Calculated properties

SbSI in C2/m / r²SCAN+rVV10 / E_f: -0.37 eV/atom [lab value: SbSI (phase not stated): formation enthalpy -25.4 kcal/mol, or -0.367 eV/atom (vapour pressure measurement)]
Mg₈Mn₂Si₅ in I4/m / r²SCAN+rVV10 / E_f: -0.16 eV/atom
HfS₄Si in I4₁/amd / MACE-MPA-0 (machine-learned potential) / E_f: -0.97 eV/atom
B32 GaLi / DFT-PBEsol / E_f: -0.34 eV/atom [lab value: formation enthalpy -69 kJ/mol (by direct reaction calorimetry)]
wurtzite SeZn in P6₃mc / PET-OMat-S (machine-learned potential) / E_f: -0.71 eV/atom [lab value: SeZn (F-43m): formation enthalpy -163 kJ/mol (298 K)]
Au₃Nb₄Os₂Ta₆ in Cmmm / DFT (r2SCAN) / E_f: -0.13 eV/atom
N₂VW in P6̄m2 / DFT-PBE / E_f: -0.94 eV/atom
NbVN2 in P-6m2 / DFT-PBE / E_f: -1.25 eV/atom
N₄Nb₂TaZr in P4mm / r²SCAN+SOC (remark: doubtful: it includes the strain energy of another functional's geometry) / E_f: -1.29 eV/atom
AgKO₂ in C2/m / DFT (r2SCAN) / E_f: -0.77 eV/atom
Al₂CaSi₂ in P3̄m1 / DFT-PBEsol / E_f: -0.30 eV/atom
AsBaBe₂Si in I4mm / DFT-PBE / E_f: -0.29 eV/atom
BFeO₄Sr in P6̄ / r²SCAN+U / E_f: -2.59 eV/atom
InNb₆Sn in Pm3̄ / DFT-PBE / E_f: -0.07 eV/atom
Mo₃ReSi₈ in P4/mmm / DFT (r2SCAN) / E_f: -0.42 eV/atom
insoluble anhydrite (CaO₄S) / DFT (r2SCAN) / E_f: -2.39 eV/atom [lab value: formation enthalpy -1432.7 kJ/mol (298 K)]
CuPbY in P6₃mc / DFT (r2SCAN) / E_f: -0.51 eV/atom
Cs₆PtS₂ in Pnma / r²SCAN+rVV10 / E_f: -0.89 eV/atom
Br₄ClKPd₂ in Cc / r²SCAN+rVV10 / E_f: -0.83 eV/atom
hexagonal F₆GeK₂ in P6₃mc / DFT (r2SCAN) / E_f: -3.00 eV/atom [lab value: F6GeK2 (P-3m1): formation enthalpy -2603 kJ/mol (at 298 K, by solution calorimetry)]
Al3AsSb2 in I-4m2 / DFT-PBE / E_f: -0.25 eV/atom
ZnGeAsP in Pmc21 / hybrid DFT (HSE06) / E_f: -0.21 eV/atom
NbRu₂Ti in Fm3̄m / DFT-PBEsol / E_f: -0.45 eV/atom
Ba₃O₉Sc₂W in P3̄m1 / r²SCAN+rVV10 / E_f: -3.40 eV/atom